Simulation summary

| formula | space group | system | method | remark | result | measured |
|---|---|---|---|---|---|---|
| monoclinic Pr$_{2}$S$_{3}$F | P2/m, #10 | - | DFT (r2SCAN) | 4f levels left out | calculated least direct gap 0.92 eV | - |
| tetragonal lithium perchlorate (LiClO$_{4}$) | I$\bar{4}$, #82 | - | DFT (r2SCAN) | - | shear modulus 4 GPa; Young's modulus 10 GPa | - |
| LaRhSi3 | I4mm | - | DFT (r2SCAN) | - | volume 18.0 Å³/atom | - |
| HgV2O6 | C2/m | - | r2SCAN+D4, harmonic | - | lowest optical phonon at Γ (negative if imaginary) by r2SCAN 80 cm⁻¹; highest phonon at Γ without the LO shift by r2SCAN 954 cm⁻¹; lowest phonon among the waves that double the cell (negative if imaginary) by r2SCAN 37 cm⁻¹; most imaginary phonon (negative, or 0 if there is none) by r2SCAN 0 cm⁻¹; top of the phonon spectrum by r2SCAN 997 cm⁻¹; mean phonon frequency by r2SCAN 383 cm⁻¹ | - |
| orthorhombic GdPt$_{2}$Be intermetallic | Pnma, #62 | - | DFT (r2SCAN) | - | density 14.11 g/cm³; cohesive energy 5.81 eV/atom; states at Fermi level 0.38 per eV per atom | - |
| rhombohedral K$_{3}$RhH$_{6}$F$_{12}$ | R$\bar{3}$, #148 | - | r2SCAN+rVV10 | - | net moment 0.00 μB/atom | - |
| monoclinic WReCl$_{7}$ (tungsten rhenium chloride) | C2/m, #12 | - | r2SCAN+U+rVV10 | - | largest atomic moment 1.88 μB; magnetisation 0.00 T | - |
| tetragonal Zr$_{2}$TiTl intermetallic | P4/mmm, #123 | - | DFT (r2SCAN) | - | density 8.38 g/cm³; energy above competing phases 27 meV/atom; cohesive energy 4.65 eV/atom; states at Fermi level 0.63 per eV per atom | - |
| rhombohedral ordered In$_{1.5}$Ga$_{0.5}$O$_{3}$ | R3, #146 | Zn$_\text{In}$ center (site 3 of 3), 1 out of 12 | DFT (PBE) | - | lattice constant a 5.435 Å; lattice constant c 14.43 Å; mean distance from the doped site to its 6 nearest neighbours 2.179 Å; change in volume per atom -0.853 % | - |
| L11 PtCu | R$\bar{3}$m, #166 | (11$\bar{2}$0) face, t$_{film}$ = 4.1 Å | MACE-MPA-0 (machine-learned potential) | - | surface energy 1.85 J/m2 | - |
| CaTiO3 | R3m | - | SevenNet-l3i5 (machine-learned potential) | - | volume 12.0 Å³/atom | CaTiO3 (Pnma): volume 11.17 Å³/atom (diffraction) |
| hexagonal BaHg$_{2}$ intermetallic | P6/mmm, #191 | - | DFT (r2SCAN) | - | density 9.25 g/cm³; energy above competing phases -49 meV/atom; cohesive energy 1.57 eV/atom; states at Fermi level 0.85 per eV per atom | - |
| tetragonal CsPb$_{2}$Br$_{5}$ | I4/mcm, #140 | - | hybrid DFT (HSE06) | - | calculated least direct gap 4.11 eV | - |
| tetragonal YC2 | I4/mmm | - | DFT (LDA) | without LO-TO splitting | top optical phonon 1689 cm-1 | - |
| orthorhombic KH$_{3}$TeO$_{4}$ | Pna2$_{1}$, #33 | - | r2SCAN+rVV10, an upper bound | - | depth of the polar well 11.5 meV per atom; barrier to reversing the polarisation 14.8 meV per atom | - |
| cubic double perovskite Rb₂NaBiF₆ | - | - | r2SCAN+rVV10 | - | density 4.84 g/cm³; energy above competing phases 21 meV/atom; cohesive energy 3.94 eV/atom | - |
| antifluorite dipotassium oxide | - | - | PET-OMAD-S (machine-learned potential) | - | Poisson's ratio (Hill average) 0.320; longitudinal speed of sound in a polycrystal 4.378 km/s; transverse speed of sound in a polycrystal 2.251 km/s; elastic Debye temperature 271.4 K | - |
| orthorhombic ruthenium diselenide (RuSe$_{2}$) | Pnnm, #58 | - | PET-OMat-S+D3(BJ) (machine-learned potential) | - | energy of formation -0.45 eV/atom | RuSe2 (Pa-3): formation enthalpy -162.1 kJ/mol (298.15 K, static decomposition pressures) |
| cubic polonium (Po) | Pm$\bar{3}$m, #221 | - | r2SCAN+rVV10 | - | energy of formation 0.00 eV/atom | - |
| cubic ordered EuSe$_{0.75}$S$_{0.25}$ | Pm$\bar{3}$m, #221 | - | DFT (PBEsol) | - | density 7.074 g/cm³; mean distance to the nearest neighbour 2.952 Å; lattice constant a 5.904 Å; mean distance from S to its 6 nearest neighbours 2.952 Å; mean distance from Se to its 6 nearest neighbours 2.952 Å | - |
| rhombohedral MgNiCo$_{3}$O$_{8}$ (magnesium nickel cobalt oxide) | R3m, #160 | - | r2SCAN+U | - | largest atomic moment 1.50 μB; magnetisation 0.09 T; lead of parallel spins over the best other order -78 meV per magnetic atom | - |
| tetragonal AlBP$_{2}$ | P$\bar{4}$m2, #115 | - | DFT (r2SCAN) | - | calculated smallest direct gap 1.046 eV | - |
| wurtzite germanium carbide | - | - | TPSS | - | mean electron mass 0.33 m_e | - |
| Y2Ge2Te5 | P-3m1 | P-3m1 order with 43% unlike pairs | rVV10 | - | energy of formation -0.76 eV/atom | - |